Computed values

Calculations on Pd3Pt3Cu2 (Pmmm) with r²SCAN yield a calculated band gap with SOC of 0.00 eV.

Calculations on orthorhombic La5Ir2Pt2 (Cmce) with r²SCAN yield a calculated band gap with SOC of 0.00 eV.

With r²SCAN, we obtain for monoclinic Ti6AuAl5 (P2/m) a calculated band gap with SOC of 0.00 eV.

With HSE06, we obtain for tetragonal Sc2SnTe (I41/amd) a calculated band gap with SOC of 0.00 eV.

With r²SCAN, we obtain for cubic WRu2Zn (Fm-3m) a calculated band gap with SOC of 0.00 eV.

Calculations on Cu6SnWS8 (F-43m) with HSE06 yield a calculated band gap with SOC of 1.59 eV.

With HSE06, we obtain for a random alloy of GaP0.625As0.375 (P63mc) a calculated band gap with SOC of 1.81 eV.

Calculations on orthorhombic CaEuAuN (Cmcm) with r²SCAN yield a calculated band gap with SOC of 0.00 eV.

When Cd0.25Zn0.75Se (alloy, F-43m) is measured, the band gap is 2.46 eV (film, 15 K, photoluminescence). Calculations on a randomly mixed alloy of Cd0.25Zn0.75Se (P63mc) with HSE06 yield a calculated band gap with SOC of 2.08 eV and a calculated Eg bowing factor of 0.46 eV.

With r2SCAN+rVV10, we obtain for tetragonal ordered La4Sb2.5As0.5 (I-4) a calculated band gap with SOC of 0.00 eV.

With r2SCAN+rVV10, we obtain for Ta2MoTe6 (C2/m) a calculated band gap with SOC of 0.00 eV.

Calculations on Sr2Au6SnSi (Pmmn) with r²SCAN yield a calculated band gap with SOC of 0.00 eV.